{"formula": "Y2Hf4O11", "sg": "Cm, no. 8", "xc": "PBE", "formation energy [eV atom⁻¹]": -3.51}
{"formula": "Zr2TiI6", "sg": "P2_1/m, no. 11", "xc": "r2SCAN+rVV10", "ρ [g/cc]": 5.63, "E_hull (compound itself excluded from the hull) [meV per atom]": 17, "cohesive energy per atom [eV atom⁻¹]": 3.83}
{"formula": "CrTh(PO4)2", "sg": "P-1", "xc": "r2SCAN+U", "volume per atom [Å^3/atom]": 11.5}
{"formula": "antiperovskite Ca3NBi", "sg": "Pm-3m, no. 221", "experimental value": "volume 23.36 Å³/atom (diffraction)", "xc": "PBEsol", "volume per atom [Å^3/atom]": 22.8}
{"formula": "ThNiP", "sg": "P63/mmc", "xc": "r2SCAN", "ρ [g/cc]": 9.69, "cohesive energy per atom [eV atom⁻¹]": 5.96, "DOS(EF) [per eV per atom]": 0.769}
{"formula": "Na3MoF6", "sg": "P2_1/c, no. 14", "xc": "r2SCAN+U", "remark": "the magnetic order is undecided", "largest local moment [μ_B]": 1.74, "saturation magnetization [T]": 0.27, "E(lowest non-FM order) − E(FM) [meV per magnetic atom]": 0.0}
{"formula": "CsNaLi3Cl5", "sg": "Pm, no. 6", "xc": "PBEsol", "net magnetic moment μ [μB/atom]": 0.00}
{"formula": "SnBr2", "sg": "Pnma, no. 62", "xc": "r2SCAN+rVV10", "volume per atom [Å^3/atom]": 30.8}
{"formula": "ordered GaP0.75As0.25", "sg": "Cm, no. 8", "experimental value": "GaP0.75As0.25 (alloy, F-43m): band gap 2.12 eV (300 K, indirect, single-crystal epitaxial film, optical measurement)", "xc": "HSE06@PBE", "calculated band gap Eg [eV]": 2.20}
{"formula": "GaAl2P2Sb", "sg": "Cm, no. 8", "case": "at the lattice parameters of GaAl2P2As", "xc": "HSE06@PBE", "calculated band gap Eg [eV]": 1.17}
{"formula": "KCr(C2O4)2·2H2O", "sg": "C2/m, no. 12", "xc": "r2SCAN+U", "ρ [g/cc]": 2.15, "E_hull (compound itself excluded from the hull) [meV per atom]": 54}
{"formula": "Gd(CN2)F", "sg": "Cmcm, no. 63", "xc": "r2SCAN", "volume per atom [Å^3/atom]": 12.1}